Calculated properties

monoclinic Ag2 In2 S1 Se3 (C2, #5), Ag vacancy, in the growth environment that most promotes this defect; r2SCAN+rVV10 with HSE06 band edges; midgap formation energy 0.56 eV
GeSiO4 (P-421m), neutral Si vacancy, 24-atom cell, from the pure elements; PBEsol+D3 (remark: doubtful: it includes the strain energy of another functional's geometry); defect formation enthalpy ΔH$_f$ 14.69 eV
orthorhombic Cu6 Ge1 Pt3 (Cmmm, #65); r2SCAN+rVV10; elastic shear modulus 62 GPa; Young's modulus 169 GPa
delafossite AgAlO$_2$ (R$\bar{3}$m, #166); DSH; computed bandgap energy 3.34 eV; vs experiment: optical gap = 3.6 eV (powder, diffuse reflectance)